Computed values

Q: What does r2SCAN give for C1 Ti3 Zn3 (Fd-3m)?
A: The average self-force constant of Ti is 161 N/m, the average self-force constant of Zn is 122 N/m and the average self-force constant of C is 207 N/m.

Q: What does r2SCAN give for Cs1 Ga2 H8 Li1 (R-3)?
A: The DOS effective mass m_d* of the conduction band is 1.5 mₑ, the electron effective density of states (Nc) at 300 K is 4.7e+19 per cm³, the energy offset of the second conduction band from the first is 0.43 eV, the effective hole mass is 2.8 mₑ, the DOS effective mass m*_DOS (holes) is 8.8 mₑ and the effective DOS N_v (T = 300 K) is 6.6e+20 per cm³.

Q: What does r2SCAN give for Cd1 Cu2 Se4 Si1 (I-42m)?
A: The DOS effective mass m_d* of the conduction band is 0.11 mₑ, the electron effective density of states (Nc) at 300 K is 9.7e+17 per cm³, the energy offset of the second conduction band from the first is 1.15 eV, the effective hole mass is 0.80 mₑ, the DOS effective mass m*_DOS (holes) is 1.9 mₑ and the effective DOS N_v (T = 300 K) is 6.8e+19 per cm³.

Q: What does r2SCAN+rVV10 give for Ba3 Bi6 Ge1 Se13 (P2_1/m)?
A: The calculated band gap is 0.85 eV.

Q: What does HSE06 give for F5 Hg1 Na2 (P4/mmm)?
A: The lowest optical phonon frequency at Γ (imaginary shown as negative) is -152.2 cm-1.

Q: What does r2SCAN give for BaSrAu2 (Amm2)?
A: The electronic density of states at the Fermi level N(E_F) is 0.65 per eV per atom.

Q: What does HSE06 with spin–orbit coupling give for holes in modified spinel magnesium orthosilicate?
A: The 900 K Seebeck coefficient when doped to 1e+18 carriers per cubic centimeter is 768 μV/K, the 900 K Seebeck coefficient when doped to 1e+19 carriers per cubic centimeter is 569 μV/K, the 900 K Seebeck coefficient when doped to 1e+20 carriers per cubic centimeter is 371 μV/K and the 900 K Seebeck coefficient when doped to 1e+21 carriers per cubic centimeter is 171 μV/K.

Q: What does r2SCAN+rVV10 give for Ce2GeAt2 (P-3m1) (remark: Five compounds that might be among its lowest competing phases went uncalculated, so the energy above the hull may be too low)?
A: The formation energy relative to the convex hull is 0.0 meV atom⁻¹.

Task: estimate the HSEsol result for N (Pa-3).
Answer: onset of the high-absorption region (α ≥ 10/μm) 10.33 eV, reflectivity R(λ = 589 nm) 2.439 %, index of refraction at 589 nm 1.370, 589 nm extinction coefficient 0.000, index of refraction at 193 nm 1.451 and 193 nm extinction coefficient 0.000
When N2 (Pa-3) is measured, the refractive index is 1.22 (film, at 632.8 nm, 20 K).

Q: What does r2SCAN give for B2 Co4 Re1 W1 (Amm2)?
A: The compression modulus is 307 GPa.

Task: estimate the PBEsol+SOC result for the (110) surface of Fe2GeSi (P4/mmm) (3.9 Å film).
Answer: net magnetic moment μ 0.70 μB/atom

Task: estimate the PBEsol result for Al2 Fe3 Si1 (P6_3/mmc).
Answer: calculated band gap 0.00 eV

Q: What does HSE06+D3 give for InAsS3 (Cmc21)?
A: The net magnetic moment μ is 0.00 μB/atom.

Task: estimate the r2SCAN, against HSE06's band edges result for the Pd_Sn defect in ilmenite-type magnesium metastannate (R-3).
Answer: donor ionisation energy (E_C − E_D) 3.61 eV, acceptor level above the VBM 3.67 eV and distance of the deepest charge transition level from the closer band edge 0.90 eV

Task: estimate the HISS result for Ge4 Ir1 (P3_121) (ε_biax = -4.5% in the (0001) plane).
Answer: mean atomic volume 16.0 Å³ per atom

Task: estimate the r2SCAN+rVV10 result for C20H18N4O15P2V4 (P-1).
Answer: average QTAIM atomic volume of N 12.6 Å³, average QTAIM atomic volume of H 5.5 Å³, average QTAIM atomic volume of V 7.6 Å³, average QTAIM atomic volume of C 10.1 Å³, average QTAIM atomic volume of P 2.8 Å³ and average QTAIM atomic volume of O 17.1 Å³

Q: What does r2SCAN+rVV10 give for TiC2N6H12F6 (C2/m)?
A: The V_zz(Ti) is 0.47 ×10²¹ V/m², the EFG asymmetry (Ti) is 0.70, the Ti quadrupolar coupling magnitude is 2.81 MHz, the maximum titanium nuclear quadrupole resonance (NQR) frequency is 0.572 MHz, the V_zz(C) is 2.73 ×10²¹ V/m² and the EFG asymmetry (C) is 0.01.

Task: estimate the r2SCAN with HSE06 band edges result for the N_Zn defect in zinc cyanamide (I-42d).
Answer: acceptor ionization energy (0/-1) 1.63 eV and (0/-1) charge transition level below the CBM 3.27 eV

Task: estimate the r2SCAN+rVV10 result for the neutral Vac_Sn defect in Ge7 Sn1 Te8 (R3m) (under tin-rich conditions).
Answer: defect formation energy without geometry optimisation 0.53 eV and change in net magnetic moment 0.0 μB

Q: What does r2SCAN+U give for F3 O2 V2 (P-1)?
A: The effective hole mass 21° away from the [1−10] direction is 2.3 mₑ, the effective hole mass 6° away from the [10−1] direction is 4.3 mₑ and the effective hole mass 18° away from the [111] direction is 11 mₑ.

Q: What does r2SCAN give for FeCoB2 (Amm2)?
A: The heat of formation is -0.24 eV atom⁻¹.

Task: estimate the r2SCAN with HSE06 band edges result for interstitial Na in Na2CuH3 (Cmce).
Answer: number of unpaired electrons in the +1 charge state 0.00 and number of unpaired electrons in the 0 charge state 1

Task: estimate the r2SCAN result for the S_O defect in low quartz (silica) (remark: at or just beyond a band edge in HSE06).
Answer: acceptor ionization energy (0/-1) 7.15 eV

Q: What does r2SCAN+rVV10 give for selenium disulfide (C2)?
A: The d_NN(S–S) is 2.05 Å and the NN Se–S separation is 2.21 Å.